{"formula": "LuYCl6", "sg": "C2", "xc": "r2SCAN+rVV10", "volume [Å³/atom]": 29.1}
{"formula": "Mg2TeI2", "sg": "R-3m", "xc": "HSE06+D3", "formation energy [eV/atom]": -1.13}
{"formula": "rock-salt potassium fluoride", "expt.": "volume 19.11 Å³/atom (diffraction)", "xc": "GGA-PBEsol", "volume [Å³/atom]": 18.5}
{"formula": "Hf2NbV3Al3", "sg": "R-3m", "xc": "r²SCAN", "density [g/cm³]": 7.73, "cohesive energy [eV/atom]": 5.16, "states at Fermi level [per eV per atom]": 1.06}
{"formula": "KNa2NiGe3", "sg": "Cmcm", "xc": "r2SCAN+rVV10", "density [g/cm³]": 3.61, "energy above competing phases [meV/atom]": 69, "cohesive energy [eV/atom]": 3.07, "states at Fermi level [per eV per atom]": 0.20}
{"formula": "Rb2LiIrH6", "sg": "Fm-3m", "xc": "BSE on r2SCAN", "linear dichroism of the Li K edge [Mb]": 0.000, "depth of the Li K edge's first peak under the conduction band by the Bethe-Salpeter equation [eV]": 1.1}
{"formula": "ordered Cd0.5Zn0.5O", "sg": "P-4m2", "case": "neutral fluorine interstitial, 32 atoms per supercell, pure elements as reference", "xc": "SevenNet-l3i5 (machine-learned potential)", "formation energy [eV]": -1.15}
{"formula": "HfMoCO", "sg": "P3m1", "xc": "PW91", "volume [Å³/atom]": 11.5}
{"formula": "Ta3As2O10F", "sg": "C2", "xc": "r2SCAN+rVV10", "formation energy [eV/atom]": -2.55}
{"formula": "cadmium cyanamide", "sg": "R-3m", "xc": "HSE06", "net magnetic moment [μB/atom]": 0.00}
{"formula": "AgPbSeF", "sg": "Cmme", "xc": "r2SCAN+rVV10", "density [g/cm³]": 8.28, "energy above competing phases [meV/atom]": 25, "cohesive energy [eV/atom]": 3.63}
{"formula": "CoPtS2Br2", "sg": "R-3m", "xc": "r2SCAN+rVV10", "formation energy [eV/atom]": -0.51}